Computed values

At the DFT-r2SCAN level, PdAuAl (space group P-62m) shows an electric field gradient (EFG) V_zz at palladium nuclei of 3.00 ×10²¹ V/m², a Pd quadrupolar asymmetry parameter η_Q of 0.76, a size of the Pd NMR quadrupolar coupling C_Q of 47.9 MHz and a highest zero-field quadrupole resonance frequency of the Pd nuclei of 13.2 MHz.
According to DFT-r2SCAN, the palladium tin telluride PdSnTe (space group Pbca, no. 61) has an electric field gradient (EFG) V_zz at palladium nuclei of -1.51 ×10²¹ V/m², a Pd quadrupolar asymmetry parameter η_Q of 0.71, a size of the Pd NMR quadrupolar coupling C_Q of 24.1 MHz, a highest zero-field quadrupole resonance frequency of the Pd nuclei of 6.69 MHz, an electric field gradient (EFG) V_zz at tin nuclei of 13.3 ×10²¹ V/m² and a Sn quadrupolar asymmetry parameter η_Q of 0.99.
According to DFT-r2SCAN, the Y-Fe-Sn compound Y2FeSn6 (space group Cmmm, no. 65) has an electric field gradient (EFG) V_zz at yttrium nuclei of -0.76 ×10²¹ V/m², an Y quadrupolar asymmetry parameter η_Q of 0.76, an electric field gradient (EFG) V_zz at iron nuclei of -1.67 ×10²¹ V/m² and a Fe quadrupolar asymmetry parameter η_Q of 0.38.
According to r²SCAN+rVV10, Ag2TlICl2 (space group P2_1/m, no. 11) has an electric field gradient (EFG) V_zz at thallium nuclei of -5.98 ×10²¹ V/m², a Tl quadrupolar asymmetry parameter η_Q of 0.71, an electric field gradient (EFG) V_zz at silver nuclei of 2.87 ×10²¹ V/m², an Ag quadrupolar asymmetry parameter η_Q of 0.51, an electric field gradient (EFG) V_zz at iodine nuclei of 29.6 ×10²¹ V/m² and an I quadrupolar asymmetry parameter η_Q of 0.22.
According to r²SCAN+rVV10, Bi3Y6As2Te (space group C2/m, no. 12) has an electric field gradient (EFG) V_zz at arsenic nuclei of -1.47 ×10²¹ V/m², an As quadrupolar asymmetry parameter η_Q of 0.46, a size of the As NMR quadrupolar coupling C_Q of 11.1 MHz, a highest zero-field quadrupole resonance frequency of the As nuclei of 5.74 MHz, an electric field gradient (EFG) V_zz at tellurium nuclei of -3.79 ×10²¹ V/m² and a Te quadrupolar asymmetry parameter η_Q of 0.70.
According to DFT-r2SCAN, the Ru-Rh-Pt compound Ru4RhPt4 (space group I4/mmm, no. 139) has an electric field gradient (EFG) V_zz at ruthenium nuclei of -1.68 ×10²¹ V/m², a Ru quadrupolar asymmetry parameter η_Q of 0.51, a size of the Ru NMR quadrupolar coupling C_Q of 18.7 MHz, a highest zero-field quadrupole resonance frequency of the Ru nuclei of 5.37 MHz and a Rh quadrupolar asymmetry parameter η_Q of 0.00.
At the DFT-r2SCAN level, Y2ZnGa (space group P4/mmm) shows an electric field gradient (EFG) V_zz at gallium nuclei of -2.79 ×10²¹ V/m², a Ga quadrupolar asymmetry parameter η_Q of 0.00, a size of the Ga NMR quadrupolar coupling C_Q of 11.5 MHz and a highest zero-field quadrupole resonance frequency of the Ga nuclei of 5.77 MHz.
At the DFT-r2SCAN level, the lithium manganese chromium selenide Li3MnCr2Se6 (space group C2/m, no. 12) shows an electric field gradient (EFG) V_zz at manganese nuclei of 0.66 ×10²¹ V/m², a Mn quadrupolar asymmetry parameter η_Q of 0.29, a size of the Mn NMR quadrupolar coupling C_Q of 5.30 MHz, a highest zero-field quadrupole resonance frequency of the Mn nuclei of 1.56 MHz, an electric field gradient (EFG) V_zz at chromium nuclei of 0.57 ×10²¹ V/m² and a Cr quadrupolar asymmetry parameter η_Q of 0.33.
According to DFT-r2SCAN, the cerium neptunium hafnium nitride Ce2NpHfN6 (space group P2_1/c, no. 14) has an electric field gradient (EFG) V_zz at hafnium nuclei of 10.7 ×10²¹ V/m², a Hf quadrupolar asymmetry parameter η_Q of 0.84, a size of the Hf NMR quadrupolar coupling C_Q of 871 MHz and a highest zero-field quadrupole resonance frequency of the Hf nuclei of 172 MHz.
At the DFT-r2SCAN level, the scandium gold silicide ScAu4Si2 (space group Cmmm, no. 65) shows an electric field gradient (EFG) V_zz at scandium nuclei of -0.95 ×10²¹ V/m², a Sc quadrupolar asymmetry parameter η_Q of 0.14, a size of the Sc NMR quadrupolar coupling C_Q of 5.03 MHz, a highest zero-field quadrupole resonance frequency of the Sc nuclei of 1.08 MHz and an electric field gradient (EFG) V_zz at silicon nuclei of -1.06 ×10²¹ V/m².
At the DFT-r2SCAN level, SrCrO4 (space group Cmcm) shows an electric field gradient (EFG) V_zz at strontium nuclei of -2.92 ×10²¹ V/m², a Sr quadrupolar asymmetry parameter η_Q of 0.61, a size of the Sr NMR quadrupolar coupling C_Q of 21.6 MHz, a highest zero-field quadrupole resonance frequency of the Sr nuclei of 3.48 MHz, an electric field gradient (EFG) V_zz at chromium nuclei of -0.71 ×10²¹ V/m² and a Cr quadrupolar asymmetry parameter η_Q of 0.42. Experimentally, SrCrO4 (P21/c) has a field gradient asymmetry of 0.33 (for Sr, by nuclear magnetic resonance) and a quadrupole coupling of 35 MHz (for Sr, for ⁸⁷Sr, by nuclear magnetic resonance).
At the r²SCAN+U level, the potassium thallium plutonium bromide KTl2PuBr6 (space group P2_1/c, no. 14) shows an electric field gradient (EFG) V_zz at potassium nuclei of 0.71 ×10²¹ V/m², a K quadrupolar asymmetry parameter η_Q of 0.53, a size of the K NMR quadrupolar coupling C_Q of 1.04 MHz, a highest zero-field quadrupole resonance frequency of the K nuclei of 0.544 MHz, an electric field gradient (EFG) V_zz at thallium nuclei of 5.42 ×10²¹ V/m² and a Tl quadrupolar asymmetry parameter η_Q of 0.40.
At the DFT-r2SCAN level, the Nb-Co-Au compound Nb2Co2Au (space group P4/mbm, no. 127) shows an electric field gradient (EFG) V_zz at niobium nuclei of 5.53 ×10²¹ V/m², a Nb quadrupolar asymmetry parameter η_Q of 0.90, a size of the Nb NMR quadrupolar coupling C_Q of 42.8 MHz, a highest zero-field quadrupole resonance frequency of the Nb nuclei of 6.64 MHz, an electric field gradient (EFG) V_zz at cobalt nuclei of 4.67 ×10²¹ V/m² and a Co quadrupolar asymmetry parameter η_Q of 0.05.
At the r²SCAN+U+rVV10 level, the cesium iron bromide Cs2Fe2Br7 (space group Cm, no. 8) shows an electric field gradient (EFG) V_zz at cesium nuclei of -4.32 ×10²¹ V/m², a Cs quadrupolar asymmetry parameter η_Q of 0.46, a size of the Cs NMR quadrupolar coupling C_Q of 0.358 MHz and a highest zero-field quadrupole resonance frequency of the Cs nuclei of 0.075 MHz.
According to DFT-r2SCAN, EuPb2AtF5 (space group P4/nmm, no. 129) has an electric field gradient (EFG) V_zz at europium nuclei of 4.60 ×10²¹ V/m², a Eu quadrupolar asymmetry parameter η_Q of 0.00, a size of the Eu NMR quadrupolar coupling C_Q of 101 MHz, a highest zero-field quadrupole resonance frequency of the Eu nuclei of 30.2 MHz, an electric field gradient (EFG) V_zz at astatine nuclei of 11.0 ×10²¹ V/m² and an At quadrupolar asymmetry parameter η_Q of 0.00.
At the DFT-r2SCAN level, the lithium calcium manganese nitride Li4Ca3Mn2N6 (space group C2/m, no. 12) shows an electric field gradient (EFG) V_zz at lithium nuclei of 0.163 ×10²¹ V/m², a Li quadrupolar asymmetry parameter η_Q of 0.81, a size of the Li NMR quadrupolar coupling C_Q of 0.158 MHz, a highest zero-field quadrupole resonance frequency of the Li nuclei of 0.087 MHz, an electric field gradient (EFG) V_zz at manganese nuclei of 5.81 ×10²¹ V/m² and a Mn quadrupolar asymmetry parameter η_Q of 0.59.